{"compound": "AlCuCa", "space_group": "P-62m, No. 189", "method": "HSE06", "volume [Å3/atom]": 20}
{"compound": "AlSiTe₃", "space_group": "P-31m, No. 162", "method": "r2SCAN+rVV10", "volume [Å3/atom]": 29}
{"compound": "InNi₂La₂", "space_group": "P4/mbm, No. 127", "method": "r²SCAN", "volume [Å3/atom]": 23}
{"compound": "GaPt₇Ca₂Si₃", "space_group": "I-4m2, No. 119", "method": "r²SCAN", "volume [Å3/atom]": 17}
{"compound": "GaTlO₂", "space_group": "I-42d, No. 122", "method": "r2SCAN+rVV10", "volume [Å3/atom]": 16}
{"compound": "AlAuSc₂", "space_group": "P4/mmm, No. 123", "method": "HSE06", "volume [Å3/atom]": 20}
{"compound": "AgPdRh₂Sc₄", "space_group": "R-3m, No. 166", "method": "r²SCAN", "volume [Å3/atom]": 18}
{"compound": "MoNb₈Ti₂", "space_group": "C2/m, No. 12", "method": "r²SCAN", "volume [Å3/atom]": 18}
{"compound": "C₂₆H₃₀N₈O₆S₂", "space_group": "P-1, No. 2", "method": "r2SCAN+rVV10", "volume [Å3/atom]": 9}
{"compound": "SnGa₂Ni₂", "space_group": "P-3m1, No. 164", "method": "LDA", "volume [Å3/atom]": 15}
{"compound": "RaFeN3", "space_group": "Cmcm", "method": "r²SCAN", "volume [Å3/atom]": 16}
{"compound": "RhBaF₅", "space_group": "P2₁2₁2₁, No. 19", "method": "r²SCAN", "volume [Å3/atom]": 14}
{"compound": "IrCrTi₂", "space_group": "P4/mmm, No. 123", "method": "r²SCAN", "volume [Å3/atom]": 14}
{"compound": "WTeS", "space_group": "P-3m1, No. 164", "method": "r2SCAN+rVV10", "volume [Å3/atom]": 22}
{"compound": "Ba6VMo5O24", "space_group": "P-1", "system": "no spin", "method": "r2SCAN+U", "volume [Å3/atom]": 17}
{"compound": "Zn₂Pd₃CdMg₂", "space_group": "Immm, No. 71", "method": "mBEEF", "volume [Å3/atom]": 15}
{"compound": "C₂₄H₁₄O₄", "space_group": "P-1, No. 2", "method": "r2SCAN+rVV10", "volume [Å3/atom]": 10, "lab value": "volume 10.24 Å³/atom (296 K, diffraction)"}
{"compound": "Ni₂LaP₂", "space_group": "I4/mmm, No. 139", "system": "under 2.5 GPa", "method": "PET-OMat-S (machine-learned potential)", "volume [Å3/atom]": 15, "lab value": "Ni2LaP2 (I4/mmm) at ambient pressure: volume 15.47 Å³/atom (diffraction)"}
{"compound": "Mo₄C₃", "space_group": "R3m, No. 160", "method": "PET-OMat-S (machine-learned potential)", "volume [Å3/atom]": 11}
{"compound": "Mg4Se3Te", "space_group": "Cm", "system": "+1% uniaxial strain along [010]", "method": "LDA", "volume [Å3/atom]": 28}
{"compound": "SeF4", "space_group": "P212121", "system": "no spin", "method": "r2SCAN+U+rVV10", "volume [Å3/atom]": 15}
{"compound": "Rb2Zn3(SeO3)4", "space_group": "P21/c", "method": "B3LYP", "volume [Å3/atom]": 19, "lab value": "volume 17.32 Å³/atom (293 K, diffraction)"}
{"compound": "Pb₂Ge₃C", "space_group": "Cm, No. 8", "method": "PET-OMAD-S (machine-learned potential)", "volume [Å3/atom]": 24}
{"compound": "BiAuS₂", "space_group": "R-3m, No. 166", "method": "PET-OMAD-S (machine-learned potential)", "volume [Å3/atom]": 28}
{"compound": "Be₄CdS₂Se₃", "space_group": "Imm2, No. 44", "method": "r²SCAN", "volume [Å3/atom]": 18}
{"compound": "In₂V₄CO", "space_group": "P-3m1, No. 164", "method": "GGA-PBEsol", "volume [Å3/atom]": 13}
{"compound": "V12AlSn3", "space_group": "Fm-3", "method": "SevenNet-l3i5 (machine-learned potential)", "volume [Å3/atom]": 15}
{"compound": "SnZnSr", "space_group": "P6₃/mmc, No. 194", "method": "optB88-vdW", "volume [Å3/atom]": 28}
{"compound": "Pt(Se₀.₃₇₁₅S₀.₆₂₈₅)₂", "space_group": "P-3m1, No. 164", "system": "statistically disordered mixed crystal", "method": "r2SCAN+rVV10", "volume [Å3/atom]": 20}
{"compound": "W₂TaTi", "space_group": "F-43m, No. 216", "method": "r2SCAN+SOC", "volume [Å3/atom]": 16}
{"compound": "Zn₂Rh₆CaSr₃", "space_group": "R3m, No. 160", "method": "GGA-PBEsol", "volume [Å3/atom]": 18}
{"compound": "Be₄KAs₃", "space_group": "P4/mmm, No. 123", "method": "MACE-MPA-0+D3(BJ) (machine-learned potential)", "volume [Å3/atom]": 16}